Calculated properties

We ran r2SCAN on Mg2CdZn2S5 [I-4m2] and found that its mean Bader charge (Mg) is 1.67 e, its mean Bader charge (Cd) is 0.94 e, its mean Bader charge (Zn) is 0.97 e and its mean Bader charge (S) is -1.24 e. We ran r2SCAN+rVV10 on Cs2Sr2USe6 [C2/m] and found that its field gradient Vzz (Cs) is -8.87 ×10²¹ V/m², its field gradient's asymmetry (Cs) is 0.41, its quadrupole coupling size (Cs) is 0.736 MHz, its highest NQR line (Cs) is 0.155 MHz, its field gradient Vzz (Sr) is 2.39 ×10²¹ V/m² and its field gradient's asymmetry (Sr) is 0.00. When Ru2Rh2Pt [P-3m1] is calculated with r2SCAN, the wavelength (dip in reflectance) is 540 nm and the reflectance (dip in reflectance) is 73 %. We ran r2SCAN on Ca2Mg6In3 [P-62m] and found that its volume is 26.9 Å³ per atom. When Li3Y3SnS8 [R-3m] is calculated with HSE06, the calculated least direct gap is 1.70 eV, the calculated band gap with spin-orbit coupling is 1.67 eV and the calculated least direct gap with spin-orbit coupling is 1.69 eV. We ran SCAN+rVV10 on TaVNi6 [Cmmm] and found that its calculated band gap is 0.00 eV. We ran HSE06 with spin-orbit coupling on Cs2KSrPb2Po(CO3)2F3 [P3m1] and found that its spin splitting at the conduction edge in HSE06 is 1441 meV, its band gap with spin-orbit coupling in HSE06 is 0.15 eV, its spin splitting at the valence edge in HSE06 is 944 meV, its excess of the least direct gap over the band gap with spin-orbit coupling in HSE06 is 0.00 eV and its valley splitting of the valence edge in HSE06 is 944 meV. We ran r2SCAN+rVV10 on CsNaPaS3 [P21/m] and found that its site moments (Pa) is 0.90 μB. We ran LDA on alpha-TiAu (remark: without LO-TO splitting) and found that its highest zone-center phonon frequency is 294 cm⁻¹. We ran r2SCAN+rVV10 on La6IrS5 [C2/m] and found that its states at the Fermi level per eV per atom of its element (La 5d) is 0.93, its states at the Fermi level per eV per atom of its element (La 4f) is 0.098, its states at the Fermi level per eV per atom of its element (Ir 5d) is 0.15 and its states at the Fermi level per eV per atom of its element (S 3p) is 0.056. When L12 VNi3 is calculated with PET-OMat-S (machine-learned potential), the highest zone-centre vibration of the computed cell is 273.0 cm⁻¹. We ran SevenNet-0 (machine-learned potential) on Ca2Nb2O7 [C2/m] and found that its volume is 16.7 Å³ per atom. In experiments on Ca2Nb2O7 (Pna21), the volume is 12.72 Å³/atom (diffraction). When CsZnPS4 [P21/m] is calculated with r2SCAN+rVV10, the field gradient Vzz (Cs) is 2.45 ×10²¹ V/m², the field gradient's asymmetry (Cs) is 0.81, the quadrupole coupling size (Cs) is 0.203 MHz, the highest NQR line (Cs) is 0.041 MHz, the field gradient Vzz (Zn) is -4.67 ×10²¹ V/m² and the field gradient's asymmetry (Zn) is 0.55. When Cs3As [P63cm] is calculated with rVV10, the formation energy is -0.38 eV per atom. When Sc3BC3 [P4/mmm] is calculated with r2SCAN+rVV10, the net magnetic moment is 0.00 μB per atom. We ran r2SCAN+rVV10 on VF5 [Pnma] and found that its electron density of states mass is 9.5 m_e, its effective density of conduction states at 300 K is 7.3e+20 per cm³, its distance to the next conduction band is 0.00 eV, its hole mass is 17 m_e, its hole density of states mass is 18 m_e and its effective density of valence states at 300 K is 1.8e+21 per cm³. When SrCoO2F [Imma] is calculated with r2SCAN+U, the largest atomic moment is 2.01 μB, the magnetisation is 0.00 T, the size of the spin polarisation at Fermi level is 0.00 % and the lead of parallel spins over the best other order is -34.3 meV per magnetic atom. We ran r2SCAN on Sc2InN [P63/mmc] and found that its plasma energy (a) is 5.1 eV and its plasma energy (c) is 2.2 eV. When NiCoCrO4 [P41] is calculated with r2SCAN+U, the nearest neighbours (Co–O) is 1.89 Å, the nearest neighbours (Ni–O) is 1.95 Å and the nearest neighbours (Cr–O) is 1.96 Å. When ScCoGe [P-62m] is calculated with r2SCAN, the permittivity at 633 nm (ε1) is 8.4 and the permittivity at 633 nm (ε2) is 19. We ran r2SCAN on LiPaN2 [I41/amd] and found that its energy above hull is 0.0 meV/atom, its cohesive energy is 5.99 eV/atom, its density is 7.93 g/cm³ and its formation energy with spin-orbit coupling is -1.631 eV/atom. When Ba6BiAs2Cl3 [C2/m] is calculated with r2SCAN+rVV10, the mean Bader charge (Ba) is 1.36 e, the mean Bader charge (Bi) is -1.77 e, the mean Bader charge (As) is -1.87 e and the mean Bader charge (Cl) is -0.89 e. When ZnInAsSe [R3m] is calculated with r2SCAN+rVV10 and r2SCAN (remark: signs depend on the cell's orientation), the piezoelectric stress coefficient (e15) is 0.02 C/m², the piezoelectric stress coefficient (e22) is 0.05 C/m², the piezoelectric stress coefficient (e31) is 0.07 C/m² and the piezoelectric stress coefficient (e33) is 0.00 C/m². When Y3NiIn3Ga2 [P-62m] is calculated with r2SCAN, the mean Bader charge (Y) is 1.58 e, the mean Bader charge (Ni) is -0.93 e, the mean Bader charge (In) is -0.38 e and the mean Bader charge (Ga) is -1.34 e.